Formula; Symmetry; Case; Theory; Remark; Result; experiment
CaIrF6; Fm-3m; -; DFT-r2SCAN; -; calculated VBM–CBM gap 0.4 eV; -
NdMnSbO; P4/nmm; at 600 K; DFT-r2SCAN; -; "phonon frequency at 50% of cumulative κ_lat (grain size 100 nm) 70 cm-1; phonon frequency at 90% of cumulative κ_lat (grain size 100 nm) 348 cm-1"; -
KInSbH; R3m; -; r²SCAN+rVV10; -; electron effective mass 0.10 m₀; -
Ca6Sn2NF; Fm-3m; holes; r²SCAN + SOC; The undoped crystal's own electrons and holes change the coefficient by 10 μV/K or more up to 10¹⁸ per cm³ at 600 K and up to 10¹⁹ at 900 K, and the second set's often at heavier doping and lower temperature too. Those values hang on the gap, and on giving electrons and holes the same relaxation time. r2SCAN usually makes a gap too narrow. HSE06 gives these bands a gap of 0.51 eV; "thermopower at 300 K for a doping level of 1e+18 cm⁻³ 314 μV/K; thermopower at 300 K for a doping level of 1e+19 cm⁻³ 144 μV/K; thermopower at 300 K for a doping level of 1e+20 cm⁻³ 57 μV/K"; -
Hg4Zn2S3Te3; P3m1; -; PET-OMat-S+D3(BJ) (machine-learned potential); without LO-TO splitting; maximum zone-center phonon frequency (no LO-TO splitting) 309 cm-1; -
ordered Al0.25Ga0.75Te; Pm-3m; -; DFT (LDA); -; enthalpy of formation -0.3 eV atom⁻¹; -
Sr13Ni2; P-1; -; DFT-r2SCAN; -; "hull distance 16 meV per atom; cohesive energy 2.17 eV atom⁻¹; density 2.85 g/cc"; -
ScFeGa5 intermetallic; P4/mmm; -; PET-OMat-S (machine-learned potential); -; volume per atom 16 Å3/atom; -
LaCuC2 (lanthanum copper carbide); Amm2; -; PET-OMat-S (machine-learned potential); -; volume per atom 14 Å3/atom; -
Ag5VO4F2; Amm2; n-type carriers; HSE06 + SOC; -; "thermopower at 900 K for a doping level of 1e+18 cm⁻³ -665 μV/K; thermopower at 900 K for a doping level of 1e+19 cm⁻³ -467 μV/K; thermopower at 900 K for a doping level of 1e+20 cm⁻³ -271 μV/K; thermopower at 900 K for a doping level of 1e+21 cm⁻³ -95 μV/K"; -
4H-SiC; -; -1.5% biaxial strain in the (11-20) plane; DFT-r2SCAN; -; "lowest Γ-point phonon frequency excluding acoustic modes (imaginary reported as negative) 198.8 cm-1; lattice thermal conductivity (κxx + κyy + κzz)/3 at 300 K 478.2 W/m-K; κL perpendicular to c at 300 K 510.1 W/m-K; c-axis κ_lat at 300 K 414.4 W/m-K; directionally averaged lattice thermal conductivity at 300 K without isotope scattering 545.6 W/m-K"; "SiC (4H, P63mc): thermal conductivity 4.8 W/(cm K) (single crystal, 5e+15 carriers per cm³, in the basal plane, 298 K, n-type, steady-state temperature difference); unstrained SiC (4H, P63mc): thermal conductivity 4.9 W/(cm K) (300 K), thermal conductivity 345 W/(m K) (single crystal, along c, 300 K, semi-insulating)"
ordered YSc0.5In0.5N2; P4/mmm; -1.5% biaxial strain in the (001) plane, other dimensions held; DFT-PBEsol; -; lowest Γ-point phonon frequency excluding acoustic modes (imaginary reported as negative) -196.1 cm-1; -
Hf3ZrO8; Amm2; +3% biaxial strain in the (001) plane, other dimensions held; PET-MAD-S 1.6 (machine-learned potential); -; "elastic strain energy 36.87 meV per atom; half-trace of the in-plane stress tensor (compression negative) 16.57 GPa"; -
Ta4Pt5Zn intermetallic; P4/mmm; -; DFT-r2SCAN; -; "real permittivity ε′ at 633 nm -4.6; imaginary part of the dielectric constant at a wavelength of 633 nm 28"; -
BaYAgS3 (barium yttrium silver sulfide); P21/m; -; r²SCAN+rVV10 and r²SCAN; -; "electron Fröhlich coupling constant 1.54; electron polaron stabilization energy 52 meV; polaron-renormalized electron effective mass 0.67 m₀; Fröhlich coupling constant α for holes 2.44; binding energy E_pol of a hole polaron 83 meV; m* (hole polaron) 2.0 m₀"; -
Ca2LaSbO6; Pc; -; DFT-r2SCAN; -; "B/G 2.04; speed of longitudinal sound waves 6.47 km/s; shear-wave speed cs 3.52 km/s; average elastic wave velocity vm 3.93 km/s; Debye characteristic temperature 489 K; minimum phonon thermal conductivity 1.3 W/m-K"; -
NaBaP3O9; P212121; at 300 K; DFT-r2SCAN; -; κ-weighted median phonon speed 2.3 km/s; -
C12H36Br8N6O2Pd3; P-1; -; r²SCAN+rVV10; -; "electron DOS mass mde 6.2 m₀; effective density of states for electrons at T = 300 K 3.9e+20 cm^-3; energy separation to the next conduction band 0.59 eV; hole effective mass mh* 6.9 m₀; hole density-of-states effective mass 6.7 m₀; valence band effective density of states Nv at 300 K 4.3e+20 cm^-3"; -
chalcopyrite CuAlSe2; I-42d; -; DFT-r2SCAN; -; volume per atom 22 Å3/atom; volume 21.54 Å³/atom (diffraction)
LiCdCoF6 (lithium cadmium cobalt fluoride); C2/c; -; DFT-HSE06; -; "electronic dielectric constant 2.48; refractive index n 1.57; n_max − n_min 0.017; normal-incidence reflectance below the band gap 0.050; electronic polarisability 8.41 Å³ per formula unit"; -
Mg2Au3In intermetallic; P4/mmm; -; DFT-r2SCAN; -; "stiffness coefficient c11 95.6 GPa; stiffness coefficient c12 79.1 GPa; stiffness coefficient c13 82.7 GPa; stiffness coefficient c33 100 GPa; stiffness coefficient c44 10.1 GPa; stiffness coefficient c66 31.1 GPa"; -
wurtzite LiI; -; -; DFT-HSE06; -; "calculated Eg^dir 5.48 eV; calculated band-gap energy (incl. SOC) 5.12 eV; calculated minimum direct band gap with spin-orbit coupling 5.12 eV"; LiI (P63mc): optical gap 6.12 eV (film, exciton spectrum)
Hf2(CN2)N2; P-3m1; holes; HSE06 + SOC; -; "maximum PF/τ at 300 K 13 ×10¹⁰ W/(m K² s); maximum PF/τ at 600 K 30 ×10¹⁰ W/(m K² s); maximum PF/τ at 900 K 53 ×10¹⁰ W/(m K² s)"; -
RhIr2Al4 intermetallic; R-3m; -; DFT-r2SCAN; metallic, and in good metals electrons carry most of the heat; "electronic heat conductivity λe at 300 K by the Wiedemann–Franz–Lorenz law 56 W/m-K; B/G 2.30; speed of longitudinal sound waves 5.63 km/s; shear-wave speed cs 2.95 km/s; average elastic wave velocity vm 3.30 km/s; Debye characteristic temperature 401 K; minimum phonon thermal conductivity 1.1 W/m-K"; -
Hf2Pd3 intermetallic; C2/m; -; DFT-r2SCAN; -; "free-carrier plasma frequency 3.84 eV; root-mean-square Fermi velocity 4.72 ×10⁵ m/s; product of resistivity and mean free path 17.1 ×10⁻¹⁶ Ω m²; lowest plasma frequency ωp 3.22 eV; maximum plasma frequency 4.33 eV; ρ × λ (best axis) 14.8 ×10⁻¹⁶ Ω m²"; -
Bi2CdS4; C2/m; -; RPBE; -; enthalpy of formation -0.4 eV atom⁻¹; -
Bi2Te3-type In2Te3; -; +4.5% uniaxial strain along [11-20], other dimensions held; HSE06+D3(BJ); -; calculated VBM–CBM gap 0.0 eV; unstrained In2Te3 (F-43m): band gap 1.2 eV
C13H17NO3SSe2; P-1; -; r²SCAN+rVV10 shifted to the HSE06 gap; -; "refractive index (589 nm, 23° from c) 1.75; refractive index at 589 nm for light polarized at 13° to b 1.85; refractive index along a* (λ = 589 nm) 1.94"; -
AuGeTe; Pbcn; -; r²SCAN+D4; -; "modulus of rigidity (G) 22 GPa; Young's modulus of elasticity 57 GPa"; -
Mg2ZnO3; Cc; +2.4% biaxial strain in the (001) plane, other dimensions held; DFT-PBEsol; without LO-TO splitting; maximum zone-center phonon frequency (no LO-TO splitting) 510 cm-1; -
Fe2CuAuP2; Cm; -; r²SCAN+rVV10; the magnetic order is undecided; total magnetic moment per atom 0.2 μ_B/atom; -
MnCoGa2 intermetallic; P4/mmm; -; DFT-r2SCAN; -; volume per atom 13 Å3/atom; MnCoGa2 (Fm-3m): volume 12.47 Å³/atom (diffraction)